First-principles data

Within PET-OMat-S (machine-learned potential), WRu in #51 is found to have a lowest optical phonon at the zone centre (negative if imaginary) of 48.07 cm⁻¹.
Cu2Au4Al3 in #15 was studied in r²SCAN, where its formation energy equals -0.26 eV/atom.
Within r2SCAN+rVV10, NaPmSe2 in R-3m is found to have a distance to the next valence band of 0.00 eV.
Within r²SCAN, KIO2F2 in Pca21 is found to have a formation energy of -1.55 eV/atom. Experimentally, it has a formation enthalpy of -876.5 kJ/mol (298 K, solution calorimetry).
Ca3Pt7B2 in R-3m was studied in GGA-PBEsol, where its logarithmic mean energy of the phonons that couple, with spin-orbit coupling equals 16.0 meV and its product of λ and the phonons' mean square energy, with spin-orbit coupling equals 110 meV².
Within r²SCAN, La2MgPt3Ga4 in #115 is found to have an absorption of a small sphere in water (400 to 700 nm) of 23 μm²/μm³ and an absorption of a small sphere in water (700 to 1350 nm) of 5.8 μm²/μm³.
VPd2Pt in #139 was studied in r2SCAN + spin-orbit coupling, where its magnetic anisotropy constant equals 4.54 MJ/m³ and its magnetic anisotropy energy equals 1.7 meV per magnetic atom.
BiBO3 (bismuth orthoborate) in #14 was studied in r²SCAN, where its electronic permittivity equals 4.20, its ionic permittivity equals 13.0, its refractive index equals 2.05, its birefringence equals 0.099, its reflectance below the gap equals 0.118 and its electronic polarisability equals 8.08 Å³ per formula unit.